First-principles data

Formula	Symmetry	Case	Functional	Volume [Å³/atom]	experimental value
monoclinic C5FeO5	C2/c	under 2 GPa pressure	PET-MAD-S 1.6+D3(BJ) (machine-learned potential)	13.2	C5FeO5 (C2/c) at ambient pressure: volume 16.01 Å³/atom (diffraction)
orthorhombic Ni3GaAlSi4	Imm2	-	r²SCAN	13.4	-
tetragonal WO3	I-42d	-	r2SCAN+U	16.9	WO3 (P21/c): volume 13.22 Å³/atom (diffraction)
cubic Ba2HfSnO6	Fm-3m	-	r²SCAN	14.3	-